DFT results

When the Y-Ni-Ga compound YNiGa (space group Pnma) is calculated with r2SCAN meta-GGA, the ΔHf is -0.66 eV atom⁻¹.
When the Sc-Co-Ru-Ga compound Sc3CoRuGa4 (space group P-6) is calculated with r2SCAN meta-GGA (remark: the magnetic order is undecided), the maximum on-site magnetic moment is 0.82 Bohr magnetons, the volume magnetization μ0M is 0.00 T, the absolute value of the spin polarization at EF is 0.0 % and the energy advantage of parallel spin alignment over the best alternative arrangement is -3 meV per magnetic atom.
When the U-Rh-Ga compound U3Rh3Ga8 (space group Imm2) is calculated with r2SCAN meta-GGA, the ΔHf is -0.55 eV atom⁻¹.
We ran optB86b-vdW on KTlF4 (space group I41/amd) and found that its calculated band gap is 1.76 eV.
We ran a learned potential, quasi-harmonic to first order, on a structure that the potential relaxed and DFT didn't on Cu2HgIn3 (space group Pmma) and found that its average linear thermal expansion coefficient at 300 K (machine-learning potential) is 19.8 10⁻⁶/K, its mean Grüneisen constant at 300 K using a machine-learned force field is 2.08, its thermal pressure coefficient at 300 K from a machine-learning potential is 4.14 MPa/K, its lattice thermal expansion coefficient (1/a)(da/dT) at 300 K with an ML potential is 20.1 10⁻⁶/K, its b-axis CTE at 300 K (ML potential) is 19.8 10⁻⁶/K and its coefficient of linear thermal expansion parallel to c at 300 K (machine learning force field) is 19.5 10⁻⁶/K.
When cubic perovskite MgKF3 is calculated with HSE06@PBE, the calculated minimum direct band gap is 9.789 eV.
We ran r2SCAN meta-GGA on SrPt2 (space group P63/mmc) and found that its V/N is 20.1 Å³ per atom.
When C4N3Cl3O2 (space group Pmm2) is calculated with r2SCAN+D4, the mass density is 1.67 g/cm³ and the energy relative to the most stable decomposition products is 348 meV/atom.
When IrZnGa (space group Fdd2) is calculated with r2SCAN meta-GGA, the mass density is 13.01 g/cm³, the cohesive energy is 4.21 eV atom⁻¹ and the density of states at the Fermi energy is 0.09 per eV per atom.
We ran PET-OMat-S (machine-learned potential) on a 2D sheet of aluminum nitride AlN and found that its lowest zone-centre optic mode frequency (negative when imaginary) is 378.4 1/cm.
We ran GGA-PBEsol on MgGeN2 (space group R-3m) (remark: without LO-TO splitting) and found that its top zone-centre optical mode is 670 1/cm.
When the Na-Pd-Ag compound NaPdAg6 (space group Fm-3m) is calculated with PBEsol with the coupling to phonons, the Sommerfeld constant γ is 5.04 mJ/(mol K²).
We ran GGA-PBEsol on the tantalum vanadium molybdenum phosphide TaVMoP3 (space group P3m1) and found that its room-temperature resistivity is 22.7 μΩ-cm.
When MgDy2O2Cl4 (space group P-4m2) is calculated with r2SCAN+rVV10 (remark: 4f moments left out), the net magnetization is 0.00 μB/atom.
When Tl2RbBrCl2 (space group P4/mmm) is calculated with r2SCAN+rVV10, the V/N is 29.1 Å³ per atom.
We ran r2SCAN meta-GGA on the lithium beryllium aluminum oxide LiBe2AlO4 (space group I-4) and found that its V/N is 8.2 Å³ per atom.
We ran revPBE on a (010) slab of titanium aluminum arsenide TiAlAs (space group Fdd2) (11.1-Å-thick slab) and found that its mean density of states in a window of roughly ±0.2 eV centred on EF is 0.689 states/eV per atom.
When L12 Ag3Mg (space group Pm-3m) (biaxial ε∥ = -1.6%, (001) plane) is calculated with GGA-PBEsol, the phonon-limited in-plane resistivity ρab at 300 K is 3.029 μΩ-cm, the ρph(300 K) along c is 2.874 μΩ-cm, the λ is 0.179 and the mean free path of electrons at 300 K is 29.40 nm.
We ran GGA-PBEsol on HfSiO4 (space group I41/amd) and found that its lowest zone-centre optic mode frequency (negative when imaginary) is 135.6 1/cm, its orientation-averaged phonon thermal conductivity at 300 K is 19.08 W/m·K, its in-plane (⊥ c) lattice thermal conductivity at 300 K is 18.47 W/m·K, its lattice thermal conductivity κL along c at 300 K is 20.30 W/m·K and its mean phonon thermal conductivity κph at 300 K, excluding phonon-isotope scattering is 19.20 W/m·K. As measured, it has a thermal conductivity of 13.3 W/(m K) (polycrystal, 97.6% dense, 303 K, laser flash and hot disk) and a thermal conductivity of 11 W/(m K) (polycrystal, 295 K).
We ran DFT-LDA on the manganese copper oxide Mn3Cu2O5 (space group R-3m) and found that its calculated band gap is 0.00 eV.
We ran GGA-PBEsol on AlBN2 (space group P3m1) (biaxial ε∥ = -1.2%, (10-10) plane) and found that its isotropic shear modulus μ (Hill approximation) is 140.7 GPa, its VRH Young's modulus is 358.8 GPa, its strain energy is 4.215 meV/atom, its average in-plane stress (tensile positive) is -6.756 GPa and its Poisson's ratio from the Hill-averaged bulk and shear moduli is 0.275.
We ran GGA-PBE on the Na-Mg-Pt compound NaMgPt2 (space group P4/mmm) and found that its calculated band gap is 0.00 eV.
When the lithium nickel carbide LiNi3C (space group Pm-3m) is calculated with GGA-PBE, the net magnetization is 0.12 μB/atom.
We ran DFT-LDA on CaC2-type LaC2 (biaxial ε∥ = +1.2%, (001) plane) and found that its V/N is 16.5 Å³ per atom. Measurements on unstrained LaC2 (I4/mmm) find a volume of 16.95 Å³/atom (diffraction).